Computed values

compound & space group & system & measured & functional & remark & result \\
\hline
TlPm(SeO3)2 & No. 15 & - & - & r2SCAN shifted to the HSE06 gap & - & n (λ = 589 nm, E at 22° to c) 1.91; principal refractive index at 589 nm (41° from a) 2.00; b-axis refractive index at 589 nm 2.04 \\
Pd2PtTe4 & No. 12 & - & - & r²SCAN & - & average volume of palladium atoms by Bader partitioning 18.3 Å3; average volume of platinum atoms by Bader partitioning 20.5 Å3; average volume of tellurium atoms by Bader partitioning 27.0 Å3 \\
CaZnSn & P63/mmc & - & CaZnSn (P63mc): volume = 23.86 Å³/atom (diffraction) & HSE & - & volume per atom 25.4 Å3/atom \\
RuOsP4 & No. 10 & - & - & r²SCAN & - & band-gap shift per unit pressure 1.4 meV/GPa; calculated band-gap deformation potential dE_g/d ln V -0.29 eV; calculated aV (lowest direct gap) -1.55 eV; inverse volume compressibility 208 GPa \\
Ni2ScNbO6 & No. 2 & - & - & r2SCAN+U & - & volumetric mass density 5.40 g/cc; decomposition energy (negative if stable) 35 meV atom⁻¹ \\
Hf4IrBi2 & No. 140 & - & - & r²SCAN & - & real permittivity ε′ at 633 nm 8.6; ε2 at 633 nm 21 \\
MgIn2O4 & No. 91 & - & - & r2SCAN shifted to the HSE06 gap & - & threshold energy for direct absorption of 1 per micrometer 3.32 eV; calculated offset of the absorption onset above the band gap 0.27 eV; threshold energy for direct absorption of 10 per micrometer 3.90 eV; direct absorption coefficient at 589 nm 0.00 per μm; ideal solar cell efficiency η (thickness L = 0.5 μm, direct absorption) 2.4 % \\
BaTeO3 & No. 11 & - & - & DD-r2SCANH with spin-orbit coupling & - & DD-r2SCANH minimum direct gap minus fundamental gap 0.02 eV \\
AuSn2SeS3 & R-3m & - & - & r2SCAN+rVV10 & - & energy above the hull (EAH) 98 meV atom⁻¹; cohesive energy (E_coh) 3.57 eV atom⁻¹; volumetric mass density 5.75 g/cc; formation energy with SOC -0.325 eV atom⁻¹ \\
AlTiVO6 & P42nm & - & - & HSE & - & calculated Eg^dir 2.40 eV; calculated Eg (with SOC) 2.40 eV \\
rhombohedral Sb2Te3 (0001) covered by face-centered cubic Al (111) & - & - & - & r2SCAN+rVV10 & this method failed a lab check: work of separation & interfacial work of separation 0.526 J m⁻² \\
SrLaAgTe2Se & No. 63 & for T = 300 K & - & r2SCAN+rVV10 & - & median MFP of heat-carrying phonons 19 nm; median vg (heat carriers) 1.6 km s⁻¹; τ_median of heat-conducting phonons 11 ps \\
CsTl(SeH)2 & I4/m & - & - & r2SCAN+rVV10 & - & energy above the hull (EAH) 21 meV atom⁻¹; cohesive energy (E_coh) 2.75 eV atom⁻¹; volumetric mass density 5.42 g/cc; formation energy with SOC -0.526 eV atom⁻¹ \\
CuTa4Te4 & No. 55 & - & - & rev-vdW-DF2 & - & calculated VBM–CBM gap 0.00 eV \\
MgPd3 & Pmmn & - & - & r²SCAN & - & volume per atom 15.3 Å3/atom \\
Zr2InBi2 & P4/mbm & - & - & r2SCAN+rVV10 & - & bare Drude plasma energy 2.61 eV; lowest of the three principal unscreened plasma energies 2.42 eV; lowest bulk plasmon energy 14.97 eV; fraction of incident sunlight absorbed by an opaque specimen 47 %; T_lum (film thickness 10 nm) 22 %; spectral width of the indefinite-permittivity range 0.00 eV \\
Y3CuSiS7 & No. 173 & Si-on-Cu antisite defect & - & r2SCAN with HSE06 band edges & further charges may be stable & E(+3/+2) - E_VBM 0.94 eV; E_CBM - E(+3/+2) 1.81 eV; E(+2/+1) - E_VBM 1.60 eV; E_CBM - E(+2/+1) 1.15 eV; E(+1/-1) - E_VBM 2.58 eV; E_CBM - E(+1/-1) 0.17 eV \\
MgHg2Cd2Te5 & No. 119 & interstitial O atom & - & r2SCAN+rVV10, against HSE06's band edges & - & acceptor ionization energy ΔEA from the valence band edge 0.81 eV; energy separation between the deepest defect level and the nearest band edge 0.24 eV \\
VCu4Au5 & No. 123 & - & - & r²SCAN & - & calculated VBM–CBM gap 0.00 eV \\
BaMoF7 & P21/m & - & - & r2SCAN+U & - & zz component of the Ba electric-field-gradient tensor in its principal axis system -3.42 ×10²¹ V/m²; (Vxx − Vyy)/Vzz at the Ba site 0.98; magnitude of e²qQ/h at the Ba site 19.5 MHz; highest nuclear quadrupole resonance frequency of barium 11.2 MHz; zz component of the Mo electric-field-gradient tensor in its principal axis system 20.8 ×10²¹ V/m²; (Vxx − Vyy)/Vzz at the Mo site 0.08 \\
ferroelectric orthorhombic HfO2 & - & (100) biaxial strain, ε = +1% & unstrained HfO2 (phase not stated): thermal conductivity = 1.1 W/(m K) (298 K) & GGA-PBEsol & - & lowest zone-centre optic mode frequency (negative when imaginary) 115.5 cm^-1; average lattice thermal conductivity at 300 K 10.30 W/m-K; average lattice thermal conductivity of the isotopically pure crystal at 300 K 10.33 W/m-K \\
Nowotny–Juza LiCdP & - & - & - & GGA-PBEsol & - & Poisson's ratio (Hill) 0.232; polycrystalline longitudinal sound velocity 4.997 km s⁻¹; polycrystalline shear wave velocity 2.954 km s⁻¹; Debye temperature derived from elastic moduli 369.0 K \\
Rb2Cd3Cl8 & C2/m & - & - & r2SCAN+rVV10 & - & zz component of the Rb electric-field-gradient tensor in its principal axis system -4.23 ×10²¹ V/m²; (Vxx − Vyy)/Vzz at the Rb site 0.33; magnitude of e²qQ/h at the Rb site 13.7 MHz; highest nuclear quadrupole resonance frequency of rubidium 6.95 MHz \\
SrCaSn2S4 & No. 10 & - & - & r2SCAN+rVV10 & - & 11 component of the elastic stiffness tensor in Voigt notation 99.6 GPa; 12 component of the elastic stiffness tensor in Voigt notation 31.5 GPa; 13 component of the elastic stiffness tensor in Voigt notation 45.3 GPa; 22 component of the elastic stiffness tensor in Voigt notation 99.0 GPa; 23 component of the elastic stiffness tensor in Voigt notation 45.3 GPa; 33 component of the elastic stiffness tensor in Voigt notation 94.1 GPa \\
C6H12K2MnN8O16 & No. 2 & - & - & r2SCAN+U+rVV10 shifted to the HSE06 gap & - & calculated offset of the absorption onset above the band gap 0.07 eV; threshold energy for direct absorption of 10 per micrometer 2.99 eV; direct absorption coefficient at 589 nm 0.00 per μm; ideal solar cell efficiency η (thickness L = 0.5 μm, direct absorption) 8.5 % \\
LaV0.5Pd0.5O3 & No. 62 & random alloy & - & HSE & - & calculated VBM–CBM gap 2.54 eV \\
Y3PtCu3 & No. 44 & - & - & r²SCAN & - & reflectance at a wavelength of 450 nm 45 %; reflectance at a wavelength of 550 nm 51 %; reflectance at a wavelength of 633 nm 65 %; reflectance at a wavelength of 650 nm 66 % \\
UCu2Sn2 & No. 129 & - & - & PET-OMat-S (machine-learned potential) & - & E_form 0.00 eV atom⁻¹ \\
NaV3(PO4)3 & Ima2 & (100) surface, ending in half a plane of O over half a plane of NaPO2, half a plane of O and VO2 & - & r²SCAN & - & displacement of surface oxygen atoms away from the middle of the slab -0.11 Å \\
SrMg2Pt2 & I4/mmm & - & - & r²SCAN & - & Im ε_inter at ħω = 3 eV 10; Im ε_inter at ħω = 5 eV 3.6 \\
V(OH)F & No. 19 & - & - & r2SCAN+U shifted to the HSE06 gap & - & zero-frequency electronic refractive index 1.69; ε∞ 2.86; optical constant n at 589 nm 1.72; optical birefringence (λ → ∞) 0.017; birefringence (λ = 589 nm) 0.021; reciprocal dispersive power 42 \\
Sr(ClO3)2 & No. 43 & electrons & - & r2SCAN with spin–orbit coupling & - & Seebeck coefficient (1e+18 cm⁻³ doping, 600 K) -742 μV/K; Seebeck coefficient (1e+19 cm⁻³ doping, 600 K) -544 μV/K; Seebeck coefficient (1e+20 cm⁻³ doping, 600 K) -346 μV/K; Seebeck coefficient (1e+21 cm⁻³ doping, 600 K) -158 μV/K \\